Simulation summary

| Compound | Symmetry | Case | Functional | Remark | Result | measured |
|---|---|---|---|---|---|---|
| Pm3̄m MgAg(110) grown on Pmc2₁ AlGaN₂(010) [wurtzite (10-10)], coincidence cell 3 | - | - | r²SCAN+rVV10 | - | minimum distance across the interface d_min 2.12 Å; interface dipole barrier -0.676 eV | - |
| PuAuTlSe₃ | Cmcm | - | HSE | - | calculated direct band gap 0.67 eV | - |
| Sr2MgGe2O7 | P-421m | Ge on Mg's site | HSE | further charges may be stable | (2+/0) thermodynamic transition level above the valence band edge 3.96 eV; (2+/0) thermodynamic transition level below the conduction band edge 1.53 eV | - |
| Os₆CaSi₄ | P6̄m2 | - | r²SCAN | - | density 13.63 g/cm3; energy of cohesion 6.53 eV atom⁻¹; D(EF) 0.299 per eV per atom | - |
| Sn₂CdBeAs₄ | I4̄2m | - | r²SCAN | - | shear modulus 35 GPa; modulus of elasticity 89 GPa | - |
| Li₂TeCl₆ | P3̄1m | - | r²SCAN+rVV10 | - | monolayer electron affinity χ 4.31 eV; layer thickness d (between outermost atomic centres) 2.85 Å; lattice strain on going from bulk to free-standing monolayer 0.0 %; stacking period per layer in the parent crystal 5.87 Å; distance of closest approach between atoms of different layers 3.71 Å | - |
| Mo(110)/scheelite-structured CaWO₄(001) interface | - | - | r²SCAN+rVV10 with HSE06 band edges | - | n-type Schottky barrier 1.32 eV | - |
| InCoMn₂ | F4̄3m | - | optPBE-vdW | not the ground state | net spin moment 1.97 μB per atom | saturation moment per atom 0.475 μB (polycrystal, 5 K, SQUID) |
| RuMgSb | Pnma | - | r²SCAN | - | imaginary part of the dielectric constant due to interband transitions at 3 eV 13; imaginary part of the dielectric constant due to interband transitions at 5 eV 8.1 | - |
| amorphous Si₂N₂O | - | Ru at the Si position (Ru_Si), mean over sites | HSE | this method missed its lab check in oxides; a learned potential made the glass | E_vert(0→-1) referenced to the valence band maximum 3.21 eV; unrelaxed charge transition level, energy below E_CBM, 0 → -1 in the 0 geometry 1.48 eV; E_vert(-1→0) referenced to the valence band maximum 1.19 eV; unrelaxed charge transition level, energy below E_CBM, -1 → 0 in the -1 geometry 3.50 eV; E_vert(-1→-2) referenced to the valence band maximum 4.48 eV; unrelaxed charge transition level, energy below E_CBM, -1 → -2 in the -1 geometry 0.21 eV | - |
| Cmc2₁ Ge₂ON₂(100) grown on R3̄c InF₃(011̄2) | - | - | r²SCAN+rVV10 | - | minimum distance across the interface d_min 1.79 Å; interface dipole barrier 0.906 eV | - |
| Rh₉NbTa₂ | P4/mmm | - | r²SCAN | - | Vzz at the Ta nucleus -0.32 ×10²¹ V/m²; Ta quadrupolar asymmetry parameter ηQ 0.00; magnitude of e²qQ/h at the Ta site 24.2 MHz; max. NQR freq. (Ta) 5.18 MHz; Vzz at the Nb nucleus 0.32 ×10²¹ V/m²; Nb quadrupolar asymmetry parameter ηQ 0.00 | - |
| CdBe4Te5 | I-4m2 | - | r²SCAN and r²SCAN+rVV10 | signs depend on the cell's orientation | electronic EO coefficient r51^el 1.19 pm/V; electronic EO coefficient r13^el 1.23 pm/V | - |
| HfCrTe₄ | P2/m | - | r²SCAN+rVV10 | - | ρλ product along the least favorable axis 46.6 ×10⁻¹⁶ Ω m²; current spin polarization 5 % | - |
| AlSc₂F₉ | P3̄m1 | hole-type charge carriers | r²SCAN + SOC | - | thermopower at 900 K for a doping level of 1e+18 cm⁻³ 893 μV K⁻¹; thermopower at 900 K for a doping level of 1e+19 cm⁻³ 695 μV K⁻¹; thermopower at 900 K for a doping level of 1e+20 cm⁻³ 497 μV K⁻¹; thermopower at 900 K for a doping level of 1e+21 cm⁻³ 298 μV K⁻¹ | - |
| AgLaO₃ | Pbcm | conduction-band electrons | HSE06 + SOC | - | thermopower at 900 K for a doping level of 1e+18 cm⁻³ -824 μV K⁻¹; thermopower at 900 K for a doping level of 1e+19 cm⁻³ -625 μV K⁻¹; thermopower at 900 K for a doping level of 1e+20 cm⁻³ -427 μV K⁻¹; thermopower at 900 K for a doping level of 1e+21 cm⁻³ -234 μV K⁻¹ | - |
| CrFeRbF₆ | C2 | - | r²SCAN+U | - | energy above the convex hull 22 meV/atom; density 3.38 g/cm3 | - |
| Na2Cd(SO4)2 | C2/c | holes | r²SCAN + SOC | - | thermopower at 600 K for a doping level of 1e+18 cm⁻³ 760 μV K⁻¹; thermopower at 600 K for a doping level of 1e+19 cm⁻³ 562 μV K⁻¹; thermopower at 600 K for a doping level of 1e+20 cm⁻³ 364 μV K⁻¹; thermopower at 600 K for a doping level of 1e+21 cm⁻³ 166 μV K⁻¹ | - |
| amorphous Hf₁₅.₂La₁₃.₇Sc₈.₁O₆₃ | - | - | r²SCAN+rVV10 | a learned potential made the glass | isochoric specific heat capacity from harmonic phonons at 100 K 0.148 J/g·K; isochoric specific heat capacity from harmonic phonons at 150 K 0.217 J/g·K; isochoric specific heat capacity from harmonic phonons at 200 K 0.269 J/g·K; isochoric specific heat capacity from harmonic phonons at 250 K 0.305 J/g·K; isochoric specific heat capacity from harmonic phonons at 300 K 0.331 J/g·K; isochoric specific heat capacity from harmonic phonons at 400 K 0.363 J/g·K | - |
| Ag3Br2Cl2 | P-1 | (100) surface, 7.8 Å film | mBEEF | - | calculated minimum direct band gap 0.369 eV | - |
| InZnPTe | R3m | - | N12 | doubtful | one-third of the trace of the high-frequency dielectric tensor 9.966; direction-averaged n(0) 3.157 | - |
| 1T-PtS₂ | - | +3% biaxial strain in the (10-10) plane, other dimensions held | GFN1-xTB (tight binding) | - | lowest zone-centre optic mode frequency (negative when imaginary) 194.2 cm⁻¹ | - |
| VLaSb₃ | Pbcm | - | r²SCAN+rVV10 | - | Vzz at the La nucleus 4.00 ×10²¹ V/m²; La quadrupolar asymmetry parameter ηQ 0.53; magnitude of e²qQ/h at the La site 19.9 MHz; max. NQR freq. (La) 4.15 MHz; Vzz at the V nucleus -0.88 ×10²¹ V/m²; V quadrupolar asymmetry parameter ηQ 0.86 | - |
| KNaHfBr6 | P-31c | - | r²SCAN+rVV10 | - | Vzz at the K nucleus -0.017 ×10²¹ V/m²; K quadrupolar asymmetry parameter ηQ 0.00; magnitude of e²qQ/h at the K site 0.025 MHz; max. NQR freq. (K) 0.012 MHz; Vzz at the Na nucleus 0.17 ×10²¹ V/m²; Na quadrupolar asymmetry parameter ηQ 0.00 | - |
| MgZnO2 | Pmc21 | - | r²SCAN | - | energy above the convex hull 51 meV/atom; energy of cohesion 4.47 eV atom⁻¹; density 4.28 g/cm3 | - |
| K3ZnF6 | P21/c | - | r²SCAN | - | local magnetic moment on Zn 0.30 μ_B | - |
| P6₃/mmc MnTe(0001) grown on P3̄m1 Nd₂O₂Se(0001) | - | - | r²SCAN+rVV10 | - | separation work 0.279 J m-2; minimum distance across the interface d_min 3.60 Å; interface dipole barrier 0.0400 eV | - |
| D03 Fe3Ga | Fm-3m | (110) surface, ending in Fe3Ga over Fe3Ga | r²SCAN | - | direction-averaged surface stress (tensile positive) 2.0 N/m | - |
| MoSc₂C₂ | C2/c | - | r²SCAN | - | Mo–C nearest-neighbor distance 2.02 Å; Sc–C nearest-neighbor distance 2.29 Å | - |
| InAgZr₂ | Cmmm | on the lattice of Zr2ZnIn | MS0 | - | calculated electronic band gap 0.00 eV | - |
| BaNiMo2O8 | R-3 | - | r²SCAN+U | - | CBM effective mass 8.60 m_e | - |
| PtLaSb | F4̄3m | - | r²SCAN | - | formation energy -1.30 eV atom⁻¹ | - |